DFT results

Task: estimate the r2SCAN+rVV10 result for CsGeBr2Cl [Cmcm, no. 63].
Answer: calculated density 4.17 g/cm3, energy above the convex hull of competing phases 76 meV atom⁻¹ and cohesive energy 3.11 eV/atom

Task: estimate the isotropic Eliashberg theory in PBEsol result for Tl2PbSe3 [I4/mmm].
Answer: isotropic Eliashberg Tc 3.9 K

Task: estimate the DFT-r2SCAN result for NaSc(CN2)2 [Pbcn, no. 60].
Answer: calculated density 2.42 g/cm3, energy above the convex hull of competing phases -67 meV atom⁻¹ and cohesive energy 5.78 eV/atom

Task: estimate the SevenNet-l3i5 (machine-learned potential) result for Cu4AlGa3O8 [P-3m1].
Answer: isotropic shear modulus μ (Hill approximation) 58.89 GPa, VRH Young's modulus 157.1 GPa, C11 221.5 GPa, C12 79.75 GPa, C13 108.4 GPa and C33 485.0 GPa

Task: estimate the DFT-PBEsol result for Cu2Sb-type MnAlGe.
Answer: mean atomic volume 14 Å^3/atom
Experiment gives it a volume of 15.15 Å³/atom (diffraction).

Task: estimate the DFT-r2SCAN result for Eu2IrH5 [I4mm].
Answer: mean atomic volume 13 Å^3/atom

Task: estimate the DFT-PBEsol result for rock-salt NaCl [Fm-3m].
Answer: hole conductivity effective mass (directional harmonic mean) 1.241 m_0, isotropic shear modulus μ (Hill approximation) 15.64 GPa, VRH Young's modulus 39.23 GPa, C11 56.95 GPa and C12 11.44 GPa
Experimentally, it has a shear modulus of 14.71 GPa (300 K, isotropic average from single-crystal constants), a Young's modulus of 40 GPa (rock salt), a C11 of 48.7 GPa (single crystal, 300 K) and a C12 of 12.7 GPa (NaCl type, single crystal).

Q: What does r2SCAN+rVV10 give for h-BN (-4.5% biaxial strain in the (0001) plane)?
A: The calculated band-gap energy is 4.5 eV.
Experiment gives unstrained BN (hexagonal, P63/mmc) a band gap of 6.4 eV (approximate).

Q: What does vdW-DF-C09 give for beta-NaN3 (started as R-3m)?
A: The C44 is -8.02 GPa.

Q: What does DFT-r2SCAN give for calcium uranium silicide (CaUSi) [P4/nmm, no. 129]?
A: The net spin moment is 0.0 μB/atom.

Task: estimate the rigid-ion Morse (force field) result for Ruddlesden-Popper Ba2SnO4 [I4/mmm, no. 139] (at 3 GPa).
Answer: mean atomic volume 16 Å^3/atom
Measurements on Ba2SnO4 (I4/mmm) at ambient pressure find a volume of 16.17 Å³/atom (diffraction).

Q: What does r2SCAN+rVV10 give for anti-CdCl2-type Cs2O?
A: The calculated density is 4.89 g/cm3, the energy above the convex hull of competing phases is -151 meV atom⁻¹ and the cohesive energy is 2.66 eV/atom.
In experiments on it, the density is 4.65 g/cm³ and the cohesive energy is 2.47 eV per atom (atomization enthalpy at 298 K, from measured heats, thermochemical cycle).

Task: estimate the DFT-r2SCAN result for Ti2MoB6 [P6/mmm].
Answer: G-modulus 241 GPa and E-modulus 562 GPa

Q: What does r2SCAN+rVV10 give for PdTe3Se2 [P-3m1, no. 164]?
A: The solar absorptance of a flat surface is 30 %, the −ε′/ε″ (633 nm) is 0.54, the reflectivity at 633 nm is 72 %, the visible light transmittance of a film 10 nm thick is 15 %, the 633 nm reflectivity contrast between light polarizations is 1 points and the average interband ε2 from 800 to 2500 nm is 63.7.

Task: estimate the GW (G₀W₀@PBE) result for ScInN2 [P4/mmm].
Answer: calculated band-gap energy 1.2 eV

Q: What does DFT-r2SCAN give for intermetallic Ta2V2CrOs3 [Pm, no. 6] (no spin)?
A: The enthalpy of formation is -0.2 eV/atom.

Q: What does r2SCAN+rVV10 give for RuPo2 [P-31m, no. 162]?
A: The calculated density is 11.09 g/cm3, the energy above the convex hull of competing phases is 84 meV atom⁻¹ and the cohesive energy is 3.84 eV/atom.

Task: estimate the r2SCAN+rVV10, from the optical spectrum result for potassium copper sulfide (KCu2S2) [I4/mmm, no. 139].
Answer: intraband plasma frequency 2.60 eV

Task: estimate the DFT-r2SCAN result for cobalt chromium molybdenum oxide (Co2Cr3MoO8) [R-3m, no. 166].
Answer: maximum local magnetic moment 2.41 μ_B, saturation magnetization 0.00 T and FM stabilisation energy against the most favourable competing order -137 meV per magnetic atom

Q: What does PET-OMAD-S (machine-learned potential) give for CdZn2SSe2 [I-4m2, no. 119]?
A: The mean atomic volume is 23 Å^3/atom.

Q: What does r2SCAN+U give for chromium oxide (CrO) [P2/c, no. 13]?
A: The calculated minimum direct band gap is 0.47 eV.

Q: What does r2SCAN+U give for lanthanum actinium iron oxide (LaAc3Fe4O12) [Im-3, no. 204]?
A: The calculated minimum direct band gap is 2.82 eV.

Task: estimate the Boltzmann equation in PET-MAD, on a structure that the potential relaxed and DFT didn't result for K2SiAs2 [Ibam, no. 72] (temperature: 300, grain: 50).
Answer: wave-like tunneling fraction of κL at 300 K from the Boltzmann transport equation with a machine learning potential 7 %, four-phonon scattering rate normalized to the total rate for heat-carrying phonons at 300 K (BTE with MLP force constants) 12 %, phonon mean free path at 50% cumulative lattice thermal conductivity at 300 K (BTE, machine-learning potential) 12.8 nm and average lattice thermal conductivity at 300 K for a grain size of 50 nm (BTE, machine-learning potential) 1.05 W/m-K

Task: estimate the PET-OMAD-S (machine-learned potential) result for indium gallium nitride (InGaN2) [I-42d, no. 122].
Answer: bulk modulus 153 GPa

Task: estimate the DFT-r2SCAN result for C20Sb3O2F5 [P1, no. 1].
Answer: calculated density 2.90 g/cm3, energy above the convex hull of competing phases 27 meV atom⁻¹ and cohesive energy 6.36 eV/atom

Q: What does r2SCAN+rVV10 give for Cs2LiAgPo2 [P-4m2, no. 115]?
A: The G-modulus is 7 GPa and the E-modulus is 20 GPa.

Task: estimate the DFT-PBE result for CeTaO4 [P2/c].
Answer: calculated density 7.77 g/cm3, energy above the convex hull of competing phases -40 meV atom⁻¹ and cohesive energy 7.32 eV/atom

Q: What does DFT-PBE give for hexagonal VB2 (-0.75% uniaxial strain along [11-20])?
A: The calculated band-gap energy is 0.0 eV.
In the lab, unstrained VB2 (P6/mmm) shows a band gap of 0 eV (a metal, no gap).

Task: estimate the DFT-r2SCAN result for intermetallic Pt2Ga3 [P-3m1, no. 164] (+0.75% biaxial strain in the (0001) plane).
Answer: c-axis resistivity–mean free path product 22.48 10⁻¹⁶ Ω m², strain-induced change in total energy 0.909 meV atom⁻¹ and mean in-plane stress σ∥ (positive = tensile) 1.196 GPa

Task: estimate the r2SCAN+U result for rubidium cobalt oxide (Rb3Co2O5) [Cm, no. 8].
Answer: maximum local magnetic moment 2.86 μ_B, saturation magnetization 0.00 T and FM stabilisation energy against the most favourable competing order -124 meV per magnetic atom

Q: What does DFT (LDA) give for Ag substituting for Cu in Cu [Fm-3m] (1 in 27)?
A: The DOS within ~0.4 eV of EF is 0.282 states/eV per atom.

Task: estimate the DFT-HSE06 result for barium cadmium phosphide (BaCd2P2) [P-3m1, no. 164] (+1.6% biaxial strain in the (0001) plane, other dimensions held).
Answer: calculated min. direct gap 1.094 eV
Experiment gives unstrained BaCd2P2 (P-3m1) a band gap of 1.46 eV (powder, photoluminescence).